First-principles data

According to vdW-DF3-opt2, Nb2InC (niobium indium carbide) (R3m) has a density of states within about 0.2 eV of the Fermi energy of 0.430 states/eV per atom and an average vF of 4.409 10⁵ m/s. According to HSE06+D3, C4H5N3O2 (P1) (uniaxially strained by +1.5% along [100]) has a cell parameter a of 4.072 Å, a lattice parameter b of 5.686 Å, a lattice parameter c of 5.986 Å, a D_calc of 1.578 g cm⁻³, an average distance from each atom to its closest neighbor of 1.169 Å and a min. N–1NN distance of 1.227 Å. Measurements on C4H5N3O2 (P1) find a = 3.898, b = 5.723, c = 6.267 Å (single crystal, 104.8 K, single-crystal X-ray diffraction, on the paper's own axes). At the DFT (r2SCAN) level, Sr5AgGa2 (I4/mcm) shows a formation enthalpy of -0.31 eV per atom. At the DFT (r2SCAN) level, Dy5Ge3B (P6_3/mcm) shows a dysprosium 5d density of states at the Fermi energy per eV per dysprosium atom of 0.84, a germanium 4s density of states at the Fermi energy per eV per germanium atom of 0.011, a germanium 4p density of states at the Fermi energy per eV per germanium atom of 0.43 and a boron 2p density of states at the Fermi energy per eV per boron atom of 1.13. At the DFT (r2SCAN) level, Ce2PH4 (R-3m) shows a Vzz(P) of 0.57 ×10²¹ V/m² and an electric field gradient asymmetry η at the phosphorus nucleus of 0.98. At the r2SCAN with the coupling to phonons level, Ti2ZnN (Cmcm) shows a r2SCAN Sommerfeld coefficient of 6.61 mJ/(mol K²). At the r2SCAN+rVV10 level, RuAg2Br6 (R-3) shows a magnetization M of 0.22 μB/atom. According to r2SCAN+rVV10, Zr2SbSe2 (R-3m) has a Vzz(Zr) of 0.32 ×10²¹ V/m², an electric field gradient asymmetry η at the zirconium nucleus of 0.00, a Zr NQCC (absolute value) of 1.35 MHz, a highest nuclear quadrupole resonance frequency of zirconium of 0.404 MHz, a Vzz(Sb) of -6.20 ×10²¹ V/m² and an electric field gradient asymmetry η at the antimony nucleus of 0.00. At the PBE0 level, a fluorine dopant on an oxygen site neighboring a fluorine dopant on an oxygen site in sinoite (disilicon dinitride oxide) shows a binding energy of the complex for F_{O} (q = +1) + F_{O} (q = +1) -> (F_{O}–F_{O}) (q = +2) (energy cost of separating the pair) of -0.47 eV, a binding energy of the complex for F_{O} (q = -1) + F_{O} (q = +1) -> (F_{O}–F_{O}) (q = 0) (energy cost of separating the pair) of 0.71 eV and a binding energy of the complex for F_{O} (q = -1) + F_{O} (q = -1) -> (F_{O}–F_{O}) (q = -2) (energy cost of separating the pair) of -0.48 eV. According to hybrid DFT (HSE06), ScMnNa2S4 (P2/m) has a computed spin-resolved band gap (one channel) of 2.83 eV. According to DFT (r2SCAN), Ga3ZnSr2Ge4 (P-4m2) has an unscreened Drude plasma frequency ħω_p of 5.59 eV, a smallest principal value of unscreened ħω_p of 1.18 eV, a lowest plasmon frequency of 13.55 eV, a fraction of incident sunlight absorbed by an opaque specimen of 39 %, a fraction of daylight transmitted by a 10-nm-thick film of 19 % and a bandwidth of hyperbolic dispersion of 0.43 eV. According to DFT (r2SCAN), Au6AgCu5 (Immm) has a real relative permittivity (n² − k²) at 633 nm of -9.6 and an absorptive part ε2 of the complex permittivity for 633 nm light of 6.7. According to r2SCAN shifted to the HSE06 gap, Ta3Sr2KO10 (P4/mmm) has a RI at 589 nm (polarization ⊥ c) of 1.95 and a refractive index along the c axis at 589 nm of 2.01. According to r2SCAN+rVV10, tetragonal SrNb4O6(001) grown on monoclinic As2Se3(010) (remark: this method failed a lab check: work of separation) has a work per unit area to separate the interface into two free surfaces of 0.947 J/m^2. According to DFT (r2SCAN), CuHf2Si2 (C2/m) has an average interband ε₂ between 800 and 2500 nm of 26. According to r2SCAN and HSE06, NiK3O2 (P4_2/mnm) has a vibrational frequency with the highest IR intensity of 683 cm⁻¹, a band strength A of the most intense IR absorption of 999 km/mol, a total intensity of the IR-active modes of 1711 km/mol and a frequency of the highest polar LO mode of 732 cm⁻¹. At the r2SCAN+U level, the spinel manganese chromite (100) surface (top layer a half layer of Mn, then 2 O) shows a displacement of surface manganese atoms away from the middle of the slab of -1.18 Å. According to hybrid DFT (HSE06), ordered Mg0.4Cd0.4Hg0.2Te (R3m) (under 3 GPa pressure) has a volumetric strain of -6.474 %. According to DFT (r2SCAN), InCu5Sc6 (Cmmm) has a real relative permittivity (n² − k²) at 633 nm of -0.58 and an absorptive part ε2 of the complex permittivity for 633 nm light of 9.5. According to DFT (PBEsol), high-temperature WLa2O6 (-1.5% (001) biaxial strain) has a computed minimum vertical band gap of 2.897 eV. According to DFT (r2SCAN), the Ru6ZrP4 (20-21) surface (P-6m2) (top layer P, then 2 P) has an electron work function of 4.63 eV. At the DFT (r2SCAN) level, Na4NiRhO6 (C2) shows a Curie transition temperature of 61 K, a Weiss temperature of -200 K and a spin-wave stiffness of 67 meV Å². At the r2SCAN+rVV10 level, cubic Ar(100) grown on cubic Si(100), fit 2 shows a work per unit area to separate the interface into two free surfaces of 0.0935 J/m^2, a shortest interfacial contact distance of 3.54 Å and a dipole-induced potential shift at the interface of -0.233 eV. At the r2SCAN+rVV10 level, Ni(001) in contact with Si2N2O(110) shows a metal–substrate distance of 1.72 Å. At the DFT (r2SCAN) level, BiIn8Ca2 (P4/mmm) shows a shear elastic modulus of 14.4 GPa, a Young's modulus of 38.5 GPa, a Poisson's ratio σ of 0.34, a D_calc of 6.59 g cm⁻³, a bulk modulus (K) of 39.3 GPa and a universal elastic anisotropy (AU) of 0.31. According to DFT (r2SCAN), PbTc2O3F6 (P-3m1) has a magnetization M of 0.06 μB/atom. At the DFT (r2SCAN) level, DyMg3 (Fm-3m) shows a bulk modulus K of 43 GPa. At the r2SCAN+rVV10 level, C3H12BN (trimethylamine borane) (P2_1/c) shows a single-crystal elastic constant C44 of 3.8 GPa, a single-crystal elastic constant C55 of 2.2 GPa, a single-crystal elastic constant C66 of 0.6 GPa, a single-crystal elastic constant C15 of 0.6 GPa, a single-crystal elastic constant C25 of -1.4 GPa and a single-crystal elastic constant C35 of -1.1 GPa. At the DFT (r2SCAN) level, KSi2O4(OH) (potassium hydrogen disilicate) (C2/m) shows a volume per atom of 13.7 Å³/atom. At the DFT (PBEsol) level, In2BC2 (I4/mmm) shows a lowest zone-center optical phonon frequency (negative if imaginary) of 91.63 cm⁻¹. According to DFT (r2SCAN), In2ZnAg2S5 (Cm) has a me* along b of 0.15 m_e, a mn* at 23° to the bc-plane normal of 0.16 m_e and an electron mass 23° off the c-axis of 0.18 m_e. According to DFT (PBEsol), ordered BaSe0.25S0.5Te0.25 (Pmmm) (uniaxially strained by +1% along [001]) has a strain-induced change in total energy of 0.524 meV per atom and a uniaxial normal stress (compression negative) of 0.478 GPa.